Computed values

## Cu2CdSiTe2Se2(100) slab (Fmm2)
r²SCAN results
specific surface energy: 0.49 J/m²

## LiNi6I12Br (R-3)
r2SCAN+rVV10 results
shear modulus of elasticity: 18 GPa
Young's modulus (Y): 43 GPa

## C20H16Br4InS8Se8 (P-1)
r2SCAN+D3(BJ) results
unit cell dimension a: 6.672 Å
cell parameter along the b axis: 8.184 Å
c: 33.60 Å
crystal density: 2.867 g/cm3
average nearest-neighbor distance ⟨d_NN⟩: 1.474 Å
min. In–1NN distance: 2.505 Å
expt.: a = 6.726, b = 8.362, c = 33.554 Å (293.1 K, X-ray diffraction, on the paper's own axes)

## Ga5N3O3 (Pmm2)
r²SCAN results
total (electronic + ionic) dielectric constant: 9.0

## yttrium chromate(V) (I4122)
r2SCAN+U results
maximum phonon frequency: 941 cm-1
average phonon frequency: 377 cm-1
Debye temperature Θ_D based on the mean phonon frequency ⟨ω⟩: 723 K
largest gap in the phonon spectrum: 269 cm-1
zero-point energy (ZPE): 70.1 meV per atom
specific isochoric heat capacity c_v at T = 298 K: 0.548 J/(g K)

## roterbärite (BiCuPdSe3), Mg substitutional on Cu (Mg_Cu)
r2SCAN with HSE06 band edges results
remark: further charges may be stable
(1+/0) CTL above the VBM: 1.00 eV
donor ionization energy (1+/0): 0.01 eV

## Sc6ZnIn (P4/mmm)
r²SCAN results
mean Bader charge on zinc atoms: -2.34 e
mean Bader charge on indium atoms: -2.43 e

## NiCo5Se12 (C2/m)
r2SCAN+rVV10 results
mean atomic volume: 18.2 Å³ per atom